First-principles data

Formula  Symmetry  System  lab value  Method  Remark  Result
CrMn2Ir  Fm-3m  -  -  r²SCAN  doubtful: the run may have ended in a false, metastable or unconverged electronic or spin state  net magnetization 2.78 Bohr magnetons per atom
ScCoRhSn  F-43m  -  -  r²SCAN  -  d ln M/d ln V 0.96; inverse volume compressibility 147 GPa
Sr3TcH7  P63/mmc  -  -  r²SCAN  -  basal-plane hole effective mass 3.7 m_0; m<sub>h</sub>* along c 6.8 m_0
Sn2TeSe6  C2/m  -  -  r²SCAN+rVV10  -  stiffness matrix element C<sub>11</sub> 38.2 GPa; stiffness matrix element C<sub>12</sub> 21.6 GPa; stiffness matrix element C<sub>13</sub> 27.4 GPa; stiffness matrix element C<sub>22</sub> 102 GPa; stiffness matrix element C<sub>23</sub> 18.0 GPa; stiffness matrix element C<sub>33</sub> 52.6 GPa
P-6m2 WN(10-10) contact on Cmcm Sr<sub>2</sub>Ta<sub>2</sub>O<sub>7</sub>(010)  -  -  -  r²SCAN+rVV10 with HSE06 band edges  this method failed a lab check: a barrier's change between two metals on one substrate  E<sub>c</sub> − E<sub>F</sub> at the interface 0.46 eV; E<sub>F</sub> − E<sub>v</sub> at the interface 3.90 eV
Ca3Mg7Pd4  C2/m  -  -  r²SCAN  -  worst-axis ρ<sub>0λ</sub> 20.9 ×10⁻¹⁶ Ω m²
Fe<sub>3</sub>Al<sub>2</sub>  Fdd2  -  -  r²SCAN  -  E<sub>form</sub> -0.15 eV per atom
BaSr<sub>8</sub>As<sub>6</sub>  R-3  -  -  HSE  -  theoretical direct gap E<sub>g</sub>^dir 1.54 eV; theoretical band gap including spin-orbit coupling 1.32 eV
Hf<sub>2</sub>MnRu  P4/mmm  -  -  r²SCAN + SOC  -  Mn orbital magnetic moment (spin quantization axis along a) -0.027 Bohr magnetons
LaRhC2  P41  holes  -  r²SCAN + SOC  The undoped crystal's own electrons and holes change the coefficient by 10 μV/K or more up to 10²⁰ per cm³ at 300 K, up to 10²⁰ at 600 K and up to 10²¹ at 900 K, and the second set's often at heavier doping and lower temperature too. Those values hang on the gap, and on giving electrons and holes the same relaxation time. r2SCAN can close a real gap. HSE06 gives these bands a gap of 0.19 eV  absolute Seebeck coefficient S(T = 600 K) at doping level N = 1e+18 cm⁻³ 29 μV/K; absolute Seebeck coefficient S(T = 600 K) at doping level N = 1e+19 cm⁻³ 33 μV/K; absolute Seebeck coefficient S(T = 600 K) at doping level N = 1e+20 cm⁻³ 67 μV/K; absolute Seebeck coefficient S(T = 600 K) at doping level N = 1e+21 cm⁻³ 73 μV/K
ZrSe2  P63/mmc  -  ZrSe2 (1T, P-3m1): band gap 1.1 eV; ZrSe2 (P-3m1): smallest direct gap 1.61 eV; ZrSe2 (hexagonal, P-3m1): density 5.48 g/cm³  HSE  -  theoretical direct gap E<sub>g</sub>^dir 0.70 eV; theoretical band gap including spin-orbit coupling 0.54 eV; crystal density 5.03 g/cc; decomposition energy ΔE<sub>d</sub> (compound minus competing phases) 44 meV/atom
rutile (titanium(IV) oxide)  -  -  -  r²SCAN+U  -  net magnetization 0.00 Bohr magnetons per atom
CrSi2-type niobium digermanide  -  neutral niobium vacancy (V<sub>Nb</sub>), Nb-rich conditions  -  r²SCAN  -  energy of formation with atoms fixed at their unrelaxed positions 3.15 eV; change in net magnetisation 0.0 Bohr magnetons
ZnMo2O7  P21  Li on Zn's site  -  r²SCAN with HSE06 band edges  -  ZPL of the conduction-band-to-defect transition (initial charge state 0) 3.59 eV; reorganization energy for electron capture by the q = 0 defect 1.64 eV; ⟨ħω⟩ (e⁻ capture, initial q = 0) 67 meV; lower limit of the Huang-Rhys parameter for electron capture at q = 0 24.4; classical activation energy for non-radiative electron capture by a centre of charge 0 0.58 eV; peak emission energy E<sub>em</sub> for electron capture at charge 0 (if radiative) 1.95 eV
NiReF<sub>6</sub>  R-3  -  -  r²SCAN+U  -  average Bader volume per Ni atom 8.7 Å3; average Bader volume per Re atom 11.5 Å3; average Bader volume per F atom 13.3 Å3
film of P4<sub>2</sub>/mnm GeO<sub>2</sub>(100) on R-3m CdCN<sub>2</sub>(01-12)  -  -  -  r²SCAN+rVV10 with HSE06 band edges  -  VBM of GeO<sub>2</sub> relative to CdCN<sub>2</sub> -2.02 eV; CBM of GeO<sub>2</sub> relative to CdCN<sub>2</sub> -1.87 eV
delta1-lithium zinc orthophosphate  -  -  -  r²SCAN  -  P a-axis RMS displacement at 298 K 0.077 Å; root-mean-square displacement of phosphorus atoms along b at 298 K 0.077 Å; root mean square atomic displacement (P, ∥ c, 298 K) 0.078 Å; O a-axis RMS displacement at 298 K 0.102 Å; root-mean-square displacement of oxygen atoms along b at 298 K 0.100 Å; root mean square atomic displacement (O, ∥ c, 298 K) 0.095 Å
HfCoIn<sub>5</sub>  P4/mmm  -  -  r²SCAN  -  ħω_p 4.53 eV; root-mean-square Fermi velocity 6.46 ×10⁵ m/s; ρ<sub>0λ</sub> product 16.3 ×10⁻¹⁶ Ω m²; smallest intraband plasma frequency 3.04 eV; highest plasma frequency ω<sub>p</sub> in any direction 5.11 eV; resistivity–mean free path product along the best axis 13.1 ×10⁻¹⁶ Ω m²
tetragonal zirconium(IV) oxide  -  nickel at an interstitial site (Ni<sub>i</sub>)  -  r²SCAN with HSE06 band edges  further charges may be stable  ε(2+/4+) − E<sub>v</sub> 1.69 eV; E<sub>c</sub> − ε(2+/4+) 4.02 eV; ε(1+/2+) − E<sub>v</sub> 3.47 eV; E<sub>c</sub> − ε(1+/2+) 2.24 eV; E<sub>c</sub> − ε(0/1+) 1.40 eV
hexagonal lanthanum sesquioxide  P-3m1  germanium at the lanthanum position paired with the oxygen vacancy (Ge<sub>La</sub>–V<sub>O</sub>)  -  HSE  -  net spin moment at charge +3 0 Bohr magnetons; net spin moment at charge +1 0 Bohr magnetons; net spin moment at charge -1 0 Bohr magnetons; net spin moment at charge -3 0 Bohr magnetons
LaBeH<sub>5</sub>  Imm2  -  -  r²SCAN  -  Be–H nearest-neighbor distance 1.47 Å; La–H nearest-neighbor distance 2.39 Å
Ti3SnO8  P2/m  -  -  r²SCANh  -  theoretical direct gap E<sub>g</sub>^dir 3.17 eV; theoretical band gap including spin-orbit coupling 3.17 eV; crystal density 5.04 g/cc; decomposition energy ΔE<sub>d</sub> (compound minus competing phases) 27 meV/atom
BaHfBi2  R-3m  -  -  GGA-PBEsol  -  electronic DOS in a window of about ±0.2 eV centered on the Fermi energy 0.245 states/eV per atom; mean carrier speed at the Fermi energy 5.967 10⁵ m/s; VRH shear modulus G 24.17 GPa; E<sub>VRH</sub> 62.32 GPa; elastic stiffness constant C<sub>11</sub> 77.46 GPa; elastic stiffness constant C<sub>12</sub> 25.41 GPa
SnTaS<sub>4</sub>  P3m1  (11-20) surface plane  -  r²SCAN  -  specific surface energy 0.61 J m⁻²